Calculated properties

a cubic PtAl(100) contact to tetragonal AgInS₂(110) was studied in r2SCAN+rVV10 with HSE06 band edges (remark: this method failed a lab check: a barrier's change between two metals on one substrate), where its Φ_Bn equals 0.32 eV and its Φ_Bp equals 1.14 eV.
Within r²SCAN, YAu₂GaAl [P4/nmm] is found to have a number of 4d electrons per yttrium atom in filled states of 2.0, a normalized first moment of the occupied Y 4d projected density of states about E_F of -2.34 eV, a number of 5d electrons per gold atom in filled states of 9.5, a normalized first moment of the occupied Au 5d projected density of states about E_F of -5.56 eV, a number of 4s electrons per gallium atom in filled states of 1.2 and a normalized first moment of the occupied Ga 4s projected density of states about E_F of -6.87 eV.
Within PBEsol, La2Co2NiPt [Imm2] is found to have a density of states within about 0.4 eV of the Fermi energy of 0.864 states/eV per atom, a spin polarization near E_F of -15.40 %, a largest local magnetic moment (spin contribution) of 0.439 μB and an energy per atom referenced to the Pmma-ordered phase with 0% unlike pairs of -50.31 meV per atom.
CaPd(BO3)2 [R-3] (at 300 K) was studied in r²SCAN, where its grain-interior phonon thermal conductivity parallel to a at 100 nm grain size equals 11 W/m·K, its intragrain lattice thermal conductivity along b for a grain size of 100 nm equals 11 W/m·K and its lattice thermal conductivity along the c axis within a single 100 nm grain equals 4.6 W/m·K.
Sr₂Cu₂ZnO₂Se₂ [I4/mmm] was studied in HSE06, where its high-frequency dielectric constant ε_∞ equals 5.93, its refractive index n equals 2.44, its double refraction equals 0.046, its sub-bandgap reflectance equals 0.175 and its electronic part of the polarisability (α_el) equals 22.5 Å³ per formula unit.
Within r2SCAN+rVV10, Cu₂CdGeTe₃Se [Cm] is found to have an enthalpy of formation of -0.24 eV per atom.
C₁₀H₁₂IN₃O [P1̄] was studied in HSE06, where its calculated direct band gap equals 3.36 eV, its calculated band-gap energy (incl. SOC) equals 3.11 eV and its calculated minimum direct band gap with spin-orbit coupling equals 3.13 eV.
Within r2SCAN with spin–orbit coupling, Sn₅Se₇ [C2/m] (remark: The undoped crystal's own electrons and holes change the coefficient by 10 μV/K or more up to 10²⁰ per cm³ at 300 K, up to 10²¹ at 600 K and up to 10²¹ at 900 K, and the second set's often at heavier doping and lower temperature too. Those values, of which some even have their sign reversed, hang on the overlap, and on giving electrons and holes the same relaxation time. r2SCAN can close a real gap. HSE06 gives these bands no gap) is found to have a relaxation-time-normalized electrical conductivity of the undoped crystal along its most conductive axis at 300 K of 93 ×10¹⁸ per Ω m s, a relaxation-time-normalized electrical conductivity of the undoped crystal along its most conductive axis at 600 K of 110 ×10¹⁸ per Ω m s and a relaxation-time-normalized electrical conductivity of the undoped crystal along its most conductive axis at 900 K of 120 ×10¹⁸ per Ω m s.
BaMgO₂ [P4/nmm] was studied in PBEsol, where its calculated minimum vertical band gap equals 2.830 eV.
Within PBEsol, Cd₂Zn₂S₃Te [R3m] (under biaxial strain of -3% in the (0001) plane) (remark: without LO-TO splitting) is found to have a maximum zone-center phonon frequency (no LO-TO splitting) of 335 1/cm.
Cu₂InF₈ [C2/m] was studied in r²SCAN (remark: metallic, and in good metals electrons carry most of the heat), where its Pugh ratio (K/G) equals 2.54, its v_l equals 4.96 km s⁻¹, its v_t equals 2.52 km s⁻¹, its v_m equals 2.82 km s⁻¹, its characteristic Debye temperature Θ equals 366 K and its minimum phonon thermal conductivity equals 1.1 W/m·K.
BaSnO₃ [R3̄] was studied in HSE06, where its calculated band gap E_g equals 4.42 eV. As measured, BaSnO3 (Pm-3m) has a band gap of 3.15 eV (powder, diffuse reflectance).
Within the study of adsorption in HSE06 (starting from r2SCAN's structures), tetragonal WSi₂(1 1 0) [I4/mmm] is found to have an energy of oxygen adsorption with the Heyd–Scuseria–Ernzerhof (HSE06) functional of -0.66 eV, an energy of nitrogen adsorption with the Heyd–Scuseria–Ernzerhof (HSE06) functional of -1.15 eV and a HSE06 adsorption energy of N relative to that of O of -0.487 eV.
Pb₂Br₃F [C2/m] was studied in r2SCAN+rVV10, where its nearest-neighbour bond length d(Pb–F) equals 2.48 Å and its nearest-neighbour bond length d(Pb–Br) equals 2.95 Å.
BaYInWO6 [R3m] was studied in HSE06, where its calculated band gap E_g equals 2.01 eV.
face-centered cubic Al(111) on tetragonal LaCuOSe(101), coincidence cell 2 was studied in r2SCAN+rVV10, where its shortest film–substrate distance equals 1.81 Å and its interface dipole Δ equals 0.191 eV.
CaNdNi4P4 [P4/mmm] was studied in r²SCAN, where its modulus of rigidity (G) equals 84 GPa and its Young's modulus E equals 208 GPa.
Be₂(BO₃)Cl [R3̄c] was studied in r²SCAN, where its convex hull distance ΔE_hull equals 0.0 meV per atom, its cohesive energy equals 5.98 eV per atom and its ρ_calc equals 2.11 g/cm^3.
NaAg₂AsCl₆ [R3] was studied in r2SCAN+rVV10, where its electron effective mass m_n* (density of states) equals 3.0 m₀, its effective density of states at the conduction band edge at 300 K equals 1.3e+20 per cm³, its energy separation between the two lowest conduction bands equals 0.13 eV, its m_h* equals 6.7 m₀, its hole density-of-states effective mass equals 14 m₀ and its N_V (300 K) equals 1.3e+21 per cm³.
Within r2SCAN with HSE06 band edges, a Hf₃Be/amorphous SiO₂ stack (remark: a learned potential made the glass; doubtful) is found to have a Φ_Bp of 5.528 eV.
Within r2SCAN+rVV10, HgTe [P3₂21] is found to have a volume of 30.8 Å³/atom. When HgTe (F-43m) is measured, the volume is 34.01 Å³/atom (diffraction).
Beryllium at the silver position in alpha′-Ag3In [Pm-3m, #221] (sublattice concentration 1/24) was studied in PBEsol, where its density of states within about 0.4 eV of the Fermi energy equals 0.297 states/eV per atom.
Ra2SrCl6 [Immm] was studied in r2SCAN+rVV10, where its volume equals 32.5 Å³/atom.
The point defect Si_Sc in pyrochlore Sc₂Si₂O₇ was studied in r2SCAN with HSE06 band edges, where its ZPL (h⁺ capture at q = 0) equals 4.30 eV, its reorganization energy for hole capture by the q = 0 defect equals 0.87 eV, its mean phonon energy of the q → q + 1 hole-capture transition with q = 0 equals 69 meV, its classical barrier ΔE_b for non-radiative hole capture in the 0 charge state equals 3.40 eV, its free-to-bound emission peak (radiative hole capture, initial q = 0) equals 3.43 eV and its 300 K emission peak width (FWHM) for capture of a VBM hole by the 0 charge state equals 0.62 eV.
K₂CdPb(1 1 0) [Cmcm] (terminated by K over Pb) was studied in r²SCAN, where its half the trace of the surface stress tensor (tensile positive) equals 0.1 N/m.
Within r2SCAN with HSE06 band edges, the point defect Mg_Al in Al₆C₃N₂ [R3̄m] (Wyckoff position 6c at (0, 0, 0.31), growth conditions giving the defect its lowest formation energy) (remark: further charges may be stable; Its formation energy is below zero at every Fermi level, so either the crystal takes up this defect in bulk, or a competing phase that would limit it isn't listed) is found to have a defect formation energy ΔH_D,q (q = -1, E_F = E_V) of -0.28 eV.
Within r²SCAN, ZrAu₂Ga [I4/mmm] is found to have an enthalpy of formation of -0.47 eV per atom.
BaSmTcN₄ [P2₁/m] was studied in r²SCAN (remark: 4f levels left out), where its convex hull distance ΔE_hull equals 0.0 meV per atom and its ρ_calc equals 5.89 g/cm^3.
Within r2SCAN+U, CdMnO₃ [R3̄] is found to have a Curie temperature of 28 K, a mean-field ordering temperature of 39 K, an asymptotic Curie temperature of 39 K, a magnon bandwidth of 11 meV, a spin stiffness D of 17 meV Å² and an exchange stiffness of 0.36 pJ/m.
Within an estimate of Ce³⁺'s light (r2SCAN+U ΔSCF and a learned potential's force constants, scaled to measurement), Cs2KGdH6 [Fm-3m] is found to have an estimated photon energy of 5d → 4f emission from trivalent cerium of 1.93 eV.
Within r²SCAN, Tb2CuB8O16 [P21/c] is found to have an electron effective mass m_n* (density of states) of 21 m₀, an effective density of states at the conduction band edge at 300 K of 2.5e+21 per cm³, an energy separation to the next conduction band of the same spin of 0.00 eV, a spin splitting between the conduction band edges of 3.03 eV, a m_h* of 10 m₀ and a hole density-of-states effective mass of 5.1 m₀.
ZrNb₂Mo [P4/mmm] was studied in r²SCAN, where its bulk resistivity times mean free path along the axis where the product is largest equals 9.43 ×10⁻¹⁶ Ω m².